r2SCAN+SOC predicts that MnCuAuZn (space group #216) has a spin part of the magnetisation of 0.84 T.

r2SCAN+rVV10 with HSE06 band edges gives ML MoSe2 on a Cu (111) electrode (remark: this method failed a lab check: a barrier's change between two contacts, against spectra) an n-type barrier height of 0.588 eV and a p-type barrier height of 1.22 eV.

rev-vdW-DF2 predicts that CsCl-type LuZn (-0.8% biaxial strain in the (001) plane) has an average volume per atom of 21 Å³ per atom. As measured, unstrained LuZn (Pm-3m) has a volume of 21.27 Å³/atom (diffraction).

DFT (r2SCAN) predicts that ordered LiTe0.5S1.5 (space group #14) has a calculated Eg^dir (with SOC) of 1.38 eV. Measurements on it find an optical gap of 1.95 eV (at an unstated temperature, from the optical absorption spectrum).

SevenNet-l3i5 (machine-learned potential) gives AgNi4Sn (space group F-43m) a Hill shear modulus of 43.28 GPa, an isotropic Young's modulus in the Voigt–Reuss–Hill (VRH) scheme of 119.6 GPa, an elastic tensor component C11 of 212.9 GPa, an elastic tensor component C12 of 145.1 GPa, an elastic tensor component C44 of 50.95 GPa and a Poisson's ratio (Hill) of 0.381.

hybrid DFT (HSE06) gives Ti3TeS5 (space group #156) a calculated E_gap with SO coupling of 0.00 eV.

Boltzmann equation in r2SCAN, with Cu's mass set to 200 predicts that CuGaSiSe4 (space group #82) (temperature: 300, mass of: Cu, mass: 200.0) has a share of κ_lat due to interband phonon tunnelling at 300 K (r2SCAN, Boltzmann equation, mass substitution on one element) of 1.84 %, a four-phonon contribution to the total scattering rate of heat-carrying phonons at 300 K with one element's mass modified (BTE, r2SCAN) of 10.2 %, a κ-weighted median phonon MFP at 300 K with mass substitution on one element (Boltzmann transport, r2SCAN meta-GGA) of 200.1 nm, a κph,a (300 K, r2SCAN BTE, modified mass for one atomic species) of 3.71 W/m·K, a κL along b at 300 K (r2SCAN, phonon BTE, modified mass for one element) of 3.71 W/m·K and a lattice thermal conductivity along the c axis at 300 K (BTE, r2SCAN, one element's mass modified) of 4.38 W/m·K.

DFT (r2SCAN) gives ZnAl2Se4 (space group I-42m) an Al NQCC (absolute value) of 0.748 MHz, a frequency of the uppermost Al NQR line of 0.224 MHz, an EFG tensor eigenvalue Vzz for Se of -16.9 ×10²¹ V/m² and a quadrupole asymmetry parameter for selenium of 0.30.

DFT (r2SCAN) gives SrTiIrO6 (space group #149) (at 300 K) an upper cut-off frequency enclosing 50% of the integrated spectral thermal conductivity κ(ω) of 55 cm^-1 and an upper cut-off frequency enclosing 90% of the integrated spectral thermal conductivity κ(ω) of 131 cm^-1.

r2SCAN+rVV10 gives amorphous Hf32La30Si22Al16 oxide (remark: a learned potential made the glass) a dielectric constant (electronic part) of 3.60 and a zero-frequency dielectric constant of 15.0.

r2SCAN+rVV10 predicts that Rb2NaRhBr6 (space group #164) has a me* of 1.10 m_0.

DFT (r2SCAN) predicts that Nb4Tc2O15 (space group #15) has an average volume per atom of 12 Å³ per atom.

HSE06+SOC gives valence-band holes in In3AsSe3 (space group #8) a 600 K Seebeck coefficient when doped to 1e+18 carriers per cubic centimeter of 645 μV/K, a 600 K Seebeck coefficient when doped to 1e+19 carriers per cubic centimeter of 447 μV/K, a 600 K Seebeck coefficient when doped to 1e+20 carriers per cubic centimeter of 249 μV/K and a 600 K Seebeck coefficient when doped to 1e+21 carriers per cubic centimeter of 57 μV/K.

DFT (r2SCAN) predicts that the 99Ru nuclear gamma resonance (NGR) spectrum of Zr2Ru12Si7 (space group #174) has a mean IS (vs. metallic Ru) of -0.26 mm/s.

r2SCAN+DMFT at 600 K with a fixed double counting, paramagnetic predicts that Ti2Nb7WSe14S2 (space group #187) (double counting: fixed, bands: r2scan, kelvin: 600) has a calculated paramagnetic-phase band gap from dynamical mean-field theory of 0.0 eV and a largest screened local moment along one axis from paramagnetic DMFT of 0.82 Bohr magnetons.

DFT (r2SCAN) predicts that BaNb2O6 (space group #162) has a compression modulus of 94 GPa.